Calculated properties

Within sX-LDA, SrCu2O2 (I41/amd) (+1.6% uniaxial deformation along [110]) is found to have a theoretical minimum direct energy gap of 3.495 eV. Experimentally, SrCu2O2 (I41/amd) has an optical gap of 3.34 eV (at an unstated temperature, by spectroscopic ellipsometry, on a polycrystal).
Within HSE06+D3(BJ), Cl (P21/c) is found to have a theoretical minimum direct energy gap of 3.606 eV.
Within GGA-PBEsol, RbMg4Sb3 (P4/mmm) is found to have a theoretical minimum direct energy gap of 0.988 eV.
ZrTi2Pt3Si3 (P3m1) (+2% biaxial strain in the (0001) plane, other dimensions held) was studied in HSE06, where its theoretical minimum direct energy gap equals 2.151 eV.
Within GLLB-SC, CaMg2P2 (P-3m1) (-1.2% uniaxial deformation along [0001]) is found to have a theoretical minimum direct energy gap of 3.736 eV.
Within HSE06, Li2CaI4 (C2/m) is found to have a theoretical minimum direct energy gap of 5.120 eV.
Within HSE06+D3(BJ), RbH2I (Pmmn) is found to have a theoretical minimum direct energy gap of 5.497 eV.
Within LDA, AlGa3P2As2 (Cm) (at 2 GPa) (remark: doubtful: the result may owe much to the strain of another method's geometry) is found to have a theoretical minimum direct energy gap of 1.238 eV.